First-principles data

Calculations on the (110) surface plane of NaCa23Sn4O32 (space group Cmmm) with r2SCAN yield a γ_surf of 0.76 J m⁻².
With r2SCAN, we obtain for MgRh2Zn2 (space group C2/m) an electric field gradient Vzz at Zn of -1.82 ×10²¹ V/m², an EFG asymmetry parameter η at the Zn site of 0.83, an absolute value of eQV_zz/h at the zinc nucleus of 5.38 MHz and a Zn NQR frequency ν_NQR (highest line) of 1.46 MHz.
With r2SCANh, we obtain for RbTaF6 (space group Fm-3m) a calculated bandgap of 8.29 eV.
Calculations on cinnabar (HgS) (+3% [1-100]/[11-20] shear strain) with GW (G0W0 from r2SCAN) yield a calculated bandgap of 2.76 eV. Measurements on unstrained HgS (P3121) find a band gap of 2.0 eV (red form).
Calculations on Na2SrV4O12 (space group P4/nbm) with r2SCAN yield a bulk modulus K of 45 GPa.
Calculations on Hf2Pd2GaSb (space group I-42d) (T = 300 K) with r2SCAN yield a median mean free path Λ of thermal energy carriers of 85 nm, a median speed of heat-carrying phonons of 2.3 km/s and a median phonon scattering time for heat-carrying modes of 28 ps.
Calculations on the (001) surface of Y2Pd5Si2 (space group P4/mmm) (ending in YPd over 2 Pd) with r2SCAN yield a workfunction of 3.63 eV.
Calculations on the (100) surface plane of β-Na2CuP2O7 (outermost layer Na, subsurface O) with r2SCAN yield a γ_surf of 0.53 J m⁻².
Calculations on the O-N pair (O_N–N_i) in wurtzite AlN with PBE0 (remark: O_N–N_i(+2) is lower with its parts further apart; the host may rearrange around O_N–N_i(+2)) yield a binding energy of the complex (energy cost of separating the pair) for O_N (q = +1) + N_i (q = +1) ⇌ (O_N-N_i) (q = +2) of -1.19 eV.
Calculations on AgFe(CO3)2 (space group R-3) with r2SCAN+U yield an elastic stiffness constant C15 of -0.9 GPa.
With r2SCAN, we obtain for Pd6Au2Zn (space group C2/m) an interband ε2 averaged over 800–2500 nm of 48.
Calculations on a N-site vacancy (V_N) in C10H16N2O7 (space group P1) (Wyckoff site 1a, x = 0.05, y = 0.52, z = 0.8) with r2SCAN+rVV10 with HSE06 band edges yield a N_unpaired (q = +1) of 0.00, a N_unpaired (q = 0) of 1 and a N_unpaired (q = -1) of 0.00.
Calculations on Zr on Sc's site in delafossite AgScO2 (space group R-3m) (in equilibrium with the phases into which the crystal would decompose) with r2SCAN with HSE06 band edges (remark: further charges may be stable) yield a formation energy for EF in the middle of the band gap of 1.01 eV.
Calculations on ordered SrMg0.5Zn0.5 (space group R3m) with MS-B86bl yield a V/N of 40.1 Å³ per atom.
Calculations on holes in MgPdPt2O6 (space group Cmmm) with HSE06+SOC yield a (PF/τ)_max (300 K) of 20 ×10¹⁰ W/(m K² s), a (PF/τ)_max (600 K) of 36 ×10¹⁰ W/(m K² s) and a (PF/τ)_max (900 K) of 46 ×10¹⁰ W/(m K² s).
Calculations on Nd2WO6 (space group P212121) with r2SCAN yield a conduction-band density-of-states effective mass of 10 m_0, an effective density of states for electrons at T = 300 K of 8.5e+20 per cm³, an energy distance from the lowest conduction band to the next of 0.00 eV, a mh of 14 m_0, a hole DOS mass mdh of 14 m_0 and an effective valence band density of states (300 K) of 1.3e+21 per cm³.
Calculations on Sr3Ni2Zn2As4 (space group P-3m1) with r2SCAN yield a formation energy from the elements of -0.84 eV atom⁻¹.
Calculations on tetragonal CuGaSe2(110) covered by rhombohedral BiAlO3(11-20) with r2SCAN+rVV10 yield a work of separation of 1.06 J m⁻², a shortest nearest-neighbour distance across the interface of 1.88 Å and a potential step due to the interface dipole of -0.673 eV.
With r2SCAN+rVV10, we obtain for Pr3AlN (space group Pm-3m) an electric field gradient Vzz at Al of 0.00 ×10²¹ V/m² and an electric field gradient Vzz at N of 0.00 ×10²¹ V/m².
With r2SCAN, we obtain for CaY2Au2 (space group P4/mbm) a bulk modulus K of 68 GPa.
Calculations on amorphous In21.8Sn12.4Ga3.4O62.5 with r2SCAN+rVV10 (remark: a learned potential made the glass) yield a mass density ρm of 6.665 g/cm³, a Young's modulus of 117.136 GPa, a mean coordination of the cations of 5.625, an average bond length of 2.111 Å and an energy of formation from the elements of -1.796 eV atom⁻¹.
With HSE06+BSE, we obtain for CaSi2O5 (space group C2/c) (cell parameters taken from CaGe2O5) a binding energy of the lowest Q = 0 exciton of 0.756 eV and a RI at 589 nm (incl. excitons) of 1.777.
Calculations on Sr3Pd2Ag (space group Pnma) with r2SCAN yield a per-atom electron population of the occupied Pd(4d) states of 9.7, an occupied Pd 4d band center relative to the Fermi level of -2.50 eV, a per-atom electron population of the occupied Ag(4d) states of 9.9 and an occupied Ag 4d band center relative to the Fermi level of -5.21 eV.
Calculations on the (10-14) surface plane of YZnGe (space group P63/mmc) with r2SCAN yield a workfunction of 3.95 eV.
Calculations on electrons in the conduction band of Ca3VN3 (space group Cmcm) with HSE06+SOC yield a (PF/τ)_max (300 K) of 30 ×10¹⁰ W/(m K² s), a (PF/τ)_max (600 K) of 68 ×10¹⁰ W/(m K² s) and a (PF/τ)_max (900 K) of 86 ×10¹⁰ W/(m K² s).
Calculations on Sc2Mg (space group I4/mmm) with r2SCAN yield an ε1 at 633 nm of -2.3 and an imaginary part of the dielectric function at 633 nm of 21.
Calculations on TiNbMoZn (space group P4mm) (uniaxial [001] strain of -1%) with PBEsol yield a V/N of 15.5 Å³ per atom.
Calculations on CeIrSi (space group P213) with r2SCAN yield a V/N of 21.3 Å³ per atom. In experiments on it, the volume is 20.75 Å³/atom (diffraction).
With r2SCAN, we obtain for ordered Mg0.5Zn1.5IrGe (space group P3m1) an elastic stiffness constant C11 of 272 GPa, an elastic stiffness constant C12 of 168 GPa, an elastic stiffness constant C13 of 50.1 GPa, an elastic stiffness constant C33 of 229 GPa, an elastic stiffness constant C44 of 51.0 GPa and an elastic stiffness constant C14 of -2.9 GPa.
Calculations on Sr2Rh2Cu15 (space group R-3m) with r2SCAN yield a ⟨V_Bader⟩(Sr) of 16.8 Å³, a ⟨V_Bader⟩(Rh) of 16.5 Å³ and a ⟨V_Bader⟩(Cu) of 13.5 Å³.
Calculations on Cr2B (space group I4/mcm) with r2SCAN (remark: doubtful: two programs disagree under PBEsol) yield a k at 589 nm of 3.888.
Calculations on K5Pr4Si4O16F (space group I-4) (at 600 K) with r2SCAN yield a lattice thermal conductivity of 1.3 W/m·K, a monoisotopic lattice thermal conductivity of 1.3 W/m·K, a phonon thermal conductivity for a grain size of 100 nm of 1.2 W/m·K, a thermal diffusivity due to phonons of 0.50 mm²/s, a CV of 2.67 MJ/(m³ K) and an anharmonic phonon line width in % of frequency (heat-capacity-weighted average) of 4.7.